Simulation summary

copper silver zinc oxide (CuAg5ZnO8) (Immm) by PBEsol+DMFT => Sommerfeld constant 16.52 mJ/(mol K²)
Nb2Pt (I4/mcm), -1.6% biaxial strain in the (001) plane by PBEsol+DMFT => Sommerfeld constant 7.971 mJ/(mol K²)
chromium phosphide (CrP) (I41md) by PBEsol+DMFT => Sommerfeld constant 6.452 mJ/(mol K²)
scandium iron silicide (ScFeSi) (P4/nmm), (100) surface plane, t_film = 11.7 Å by PBEsol+DMFT => Sommerfeld constant 14.565 mJ/(mol K²)
tantalum vanadium silicide (Ta5VSi4) (P4/m) by PBEsol+DMFT => Sommerfeld constant 19.08 mJ/(mol K²)
NiScNS (P4/mmm) by PBEsol+DMFT => Sommerfeld constant 5.152 mJ/(mol K²)
Co-Pt-Pd compound Co2PtPd (P4/nmm) by PBEsol+DMFT => Sommerfeld constant 88.08 mJ/(mol K²)
barium zirconium palladium antimonide (BaZrPd2Sb2) (P-3m1), biaxially strained by -1.5% in the (0001) plane by PBEsol+DMFT => Sommerfeld constant 5.424 mJ/(mol K²)
Mo2NbSe2Te4 (P3m1), biaxially strained by -3% in the (0001) plane by PBEsol+DMFT => Sommerfeld constant 10.395 mJ/(mol K²)
rhenium iron boride (ReFeB2) (Amm2) by PBEsol+DMFT => Sommerfeld constant 27.112 mJ/(mol K²)
Ba2IrRhNb2F2 (P-4m2) by PBEsol+DMFT => Sommerfeld constant 31.904 mJ/(mol K²)
FeSi-type RhGe by PBEsol+DMFT => Sommerfeld constant 0.828 mJ/(mol K²); vs observed: Sommerfeld coefficient 0.4 mJ/(mol K²) (at low temperatures, from the heat capacity, on a single crystal)